Calculated properties

formula & symmetry & case & method & remark & result & observed \\
\hline
Mg4 Mn1 O5 & #12 & - & r2SCAN+U & without LO-TO splitting & ω_max(Γ) 598 cm-1 & - \\
Zr2WNb2C5 & R-3m & - & PET-OMAD-S (machine-learned potential) & - & min. optical phonon freq. at Γ (imag. as negative) 51.84 cm-1 & - \\
O8 U3 & #63 & - & r2SCAN+rVV10 & - & calculated energy band gap 0.6 eV & O8 U3 (Amm2): band gap 1.89 eV (film, UV-vis spectroscopy) \\
Al6As5N & P31m & - & PBEsol & - & lowest photon energy hν with α ≥ 10 μm⁻¹ 2.620 eV; spectral reflectance at 589 nm 33.78 %; 589 nm refractive index 3.772; Im(ñ) at 589 nm 0.110; 193 nm refractive index 1.262; Im(ñ) at 193 nm 2.579 & - \\
orthorhombic Rb₂Se₃ (110) covered by rhombohedral PdCoO₂ (011̄2) & - & - & r2SCAN+rVV10 & - & shortest nearest-neighbor distance across the interface 2.40 Å; interfacial dipole 1.46 eV & - \\
C3 Ga2 Ta5 & #166 & (011̄5) slab & r2SCAN & - & surface energy per unit area 2.3 J m-2 & - \\
N4 Nb2 Ti1 Zr1 & #156 & neutral vacant nitrogen site (next to 3 Nb and 3 Zr), relative to the pure elements, supercell of 32 atoms & PET-OMat-S (machine-learned potential) & - & E_form 2.8 eV & - \\
N1 Y1 & #194 & - & r2SCAN & - & distance to the convex hull 105 meV per atom; energy of cohesion 6.31 eV per atom; crystallographic density Dx 4.98 g/cm³ & N1 Y1 (Fm-3m): cohesive energy 1197 kJ/mol (heats of formation); N1 Y1 (cubic, Fm-3m): density 5.9 g/cm³ (theoretical (fully dense) density) \\